Calculated properties

Q: What does PBEsol give for HfZr2VN4 [Cm] (+0.75% uniaxial strain along [100])?
A: The DOS within ~0.4 eV of E$_F$ is 0.410 states/eV per atom, the maximum atom-resolved spin moment is 0.941 Bohr magnetons, the E$_{strained}$ − E$_{unstrained}$ is 0.667 meV/atom and the uniaxial normal stress (compression negative) is 2.762 GPa.

Task: estimate the HSE06 + spin-orbit coupling result for positive charge carriers (holes) in cubic BaSrCaSeO6 [No. 216].
Answer: maximum power factor per unit relaxation time (PF/τ) at 300 K 33 ×10¹⁰ W/(m K² s), maximum power factor per unit relaxation time (PF/τ) at 600 K 55 ×10¹⁰ W/(m K² s) and maximum power factor per unit relaxation time (PF/τ) at 900 K 63 ×10¹⁰ W/(m K² s)

Task: estimate the an estimate of Ce³⁺'s light (PBEsol ΔSCF and a learned potential's force constants) result for BaCa4Si2N6 [C2/c].
Answer: estimated Stokes shift for trivalent cerium 0.60 eV and estimated PL linewidth of each Ce(III) doublet component at T = 300 K 320 meV

Q: What does r²SCAN give for O$_5$Sc$_2$Ti [Cmcm, #63]?
A: The formation energy relative to the convex hull is 7 meV/atom, the energy of cohesion is 7.02 eV/atom and the volumetric mass density is 3.62 g/cm3.

Task: estimate the HSE06 result for a Ge atom occupying an As lattice site (Ge$_{\mathrm{As}}$) in skutterudite iridium triarsenide.
Answer: acceptor ionization energy (-/0) 0.00 eV and charge-state transition level (-/0) under the CBM 0.75 eV

Task: estimate the r2SCAN + spin-orbit coupling result for electrons in AgScSnS4 [Imma] (remark: The undoped crystal's own electrons and holes change the coefficient by 10 μV/K or more up to 10¹⁸ per cm³ at 600 K and up to 10¹⁹ at 900 K, and the second set's often at heavier doping and lower temperature too. Those values hang on the gap, and on giving electrons and holes the same relaxation time. r2SCAN usually makes a gap too narrow. HSE06 gives these bands a gap of 0.92 eV).
Answer: thermoelectric power at 300 K and a carrier density of 1e+18 cm⁻³ -301 μV/K, thermoelectric power at 300 K and a carrier density of 1e+19 cm⁻³ -130 μV/K and thermoelectric power at 300 K and a carrier density of 1e+20 cm⁻³ -40 μV/K

Task: estimate the r²SCAN result for Fe$_2$Ge$_2$NSr$_2$ [C2/m, #12].
Answer: Fe 3d PDOS per atom integrated over occupied states 6.6, occupied Fe 3d band centre relative to E$_F$ -2.98 eV, Ge 4s PDOS per atom integrated over occupied states 1.6, occupied Ge 4s band centre relative to E$_F$ -8.49 eV, Ge 4p PDOS per atom integrated over occupied states 3.6 and occupied Ge 4p band centre relative to E$_F$ -2.22 eV

Task: estimate the ensemble Monte Carlo (on r2SCAN's valleys corrected by HSE06) result for MgZnTe2 [R3m] (bands: hse06, direction: fastest, kelvin: 300, field: 100, length: 50).
Answer: maximum of the electron velocity–field curve 1.52 10⁷ cm/s, field E at which electron v$_d$ reaches 90% of v$_{max}$ 23 kV/cm, average electron transit velocity for the first 50 nm traveled in a 100 kV/cm field 2.69 10⁷ cm/s and μ$_e$ along the field (Monte Carlo) 820 cm²/Vs

Task: estimate the r²SCAN result for a (116)-oriented AgIn$_2$Y surface [I4/mmm, #139].
Answer: surface energy 1.00 J/m2

Q: What does MACE-MPA-0 (machine-learned potential) give for Tl2BaSn2Te4 [C2/m] (-3% uniaxial strain along [010])?
A: The atomic volume is 37.7 Å^3/atom.

Q: What does r²SCAN give for a (10$\bar{1}$0)-oriented Ge$_2$IrSc$_3$Zn$_3$ surface [P$\bar{6}$2m, #189] (Sc-terminated, with Ge beneath)?
A: The work function is 3.53 eV.

Q: What does r²SCAN give for CsF$_4$PdRb [Pmmm, #47]?
A: The Cs 5p PDOS per atom integrated over occupied states is 6.0, the normalized first moment of the occupied Cs 5p projected density of states about the VBM is -6.90 eV, the Rb 4p PDOS per atom integrated over occupied states is 6.0, the normalized first moment of the occupied Rb 4p projected density of states about the VBM is -9.26 eV, the Pd 4d PDOS per atom integrated over occupied states is 8.4 and the normalized first moment of the occupied Pd 4d projected density of states about the VBM is -1.50 eV.

Q: What does r²SCAN give for disilicon carbide [I$\bar{4}$2d, #122]?
A: The theoretical E$_g$ is 1.00 eV.

Task: estimate the HSE06 result for Se$_4$Sn$_3$Sr [Pm, #6].
Answer: theoretical direct band gap 0.95 eV, theoretical band gap in the presence of spin-orbit coupling 0.84 eV and theoretical SOC-corrected minimum direct gap 0.91 eV

Task: estimate the r²SCAN result for F$_6$RhSb [Fm$\bar{3}$m, #225].
Answer: formation energy relative to the convex hull 118 meV/atom, energy of cohesion 3.69 eV/atom, volumetric mass density 3.96 g/cm3 and ΔH$_f$ (incl. SOC) -2.032 eV/atom

Q: What does r2SCAN+U give for Ba4Mn3ZrO12 [R-3m] (at 600 K)?
A: The upper cut-off frequency enclosing 50% of the integrated spectral thermal conductivity κ(ω) for 100 nm grains is 76 cm⁻¹ and the upper cut-off frequency enclosing 90% of the integrated spectral thermal conductivity κ(ω) for 100 nm grains is 316 cm⁻¹.

Q: What does r²SCAN give for NbPd12In3 [P4/mmm]?
A: The unscreened Drude plasma frequency ħω_p is 3.38 eV, the minimum principal-axis bare plasma energy ħω_p,min is 2.16 eV, the Q$_{LSP}$ (−ε′/ε″) at 633 nm is 0.31, the α$_s$ (opaque sample) is 37 %, the luminous transmittance T$_{lum}$ for a 10 nm thin film is 17 % and the energy width ΔE of the hyperbolic window is 0.00 eV.

Q: What does r²SCAN give for Al$_2$Au$_2$Th [P4/nmm, #129]?
A: The enthalpy of formation is -0.77 eV/atom.

Task: estimate the r²SCAN result for the (110) surface of Co2NbGa [Fm-3m] (ending in Co2NbGa over Co2NbGa).
Answer: scalar surface stress ½ Tr f (positive if tensile) 3.4 N/m

Q: What does r²SCAN give for InMgS$_4$Y [Imma, #74]?
A: The m$_h$* along b is 0.87 m_0, the hole effective mass along the c axis is 1.1 m_0 and the hole effective mass along a is 1.5 m_0.

Task: estimate the r2SCAN+rVV10 result for KTlRuO4 [P-1].
Answer: mean Bader charge on potassium atoms 0.86 e, mean Bader charge on thallium atoms 0.81 e, mean Bader charge on ruthenium atoms 2.11 e and mean Bader charge on oxygen atoms -0.94 e

Q: What does r²SCAN give for MgAl2O4 [Imma]?
A: The theoretical E$_g$ is 5.65 eV.

Q: What does PBEsol give for CGaTi$_2$ [R3m, #160]?
A: The lowest ω$_{opt}$(Γ) (< 0 if imaginary) is 116.8 cm⁻¹.

Task: estimate the r2SCAN+rVV10 result for S$_2$V$_3$ [I4/mmm, #139].
Answer: atomic volume 14.9 Å^3/atom

Q: What does PBEsol+DMFT at 600 K give for Ca$_5$N$_6$Ru$_2$ [C2/c, #15]?
A: The minimum of the magnetic-ion character at the VBM and at the CBM (DMFT, 0 if gapless or if the gap is set by a wide band) is 0.00 %.

Q: What does r²SCAN give for CuFeGa$_2$Pt$_4$ [P4/mmm, #123]?
A: The D(E$_F$) with spin-orbit interaction is 0.37 per eV per atom.

Q: What does r2SCAN + spin-orbit coupling give for Fe2RuPt9 [P4/mmm]?
A: The magnetocrystalline anisotropy K is 2.28 MJ/m³ and the anisotropy energy E$_{ani}$ is 0.84 meV per magnetic atom.

Task: estimate the PBEsol+DMFT result for Pt$_2$Se$_5$TeTi [Cm, #8] (under 6 GPa).
Answer: theoretical E$_g$ 0.00 eV

Q: What does r2SCAN+U give for CaNiO$_8$S$_2$ [C2/m, #12]?
A: The net spin moment is 0.00 Bohr magnetons per atom.

Q: What does HSE06 give for paramontroseite vanadium dioxide [Pnma, #62] ((001) biaxial strain, ε = -2%)?
A: The atomic volume is 10.5 Å^3/atom.
Measurements on unstrained VO2 (Pnma) find a volume of 11.21 Å³/atom (diffraction).

Task: estimate the r2SCAN+rVV10 result for a randomly substituted solid solution of W(Te$_{1-x}$S$_x$)$_2$ (x = 0.0335) [P6$_3$/mmc, #194].
Answer: mixing energy 4.2 meV/atom, enthalpic interaction parameter 0.197 eV per shared site, volumetric mass density 9.39 g/cm3 and volume in excess of the Vegard's law prediction 0.3 %

Task: estimate the HSE06 result for the neutral Li self-interstitial (Li$_{\mathrm{i}}$) in Li$_2$MnO$_6$Te [C2, #5] (30-site supercell).
Answer: theoretical maximum bandgap in the neighbourhood of the Fermi energy 1.419 eV, theoretical HOMO-LUMO gap 1.252 eV, total magnetic moment per cell 8 Bohr magnetons and maximum atom-resolved spin moment 2.727 Bohr magnetons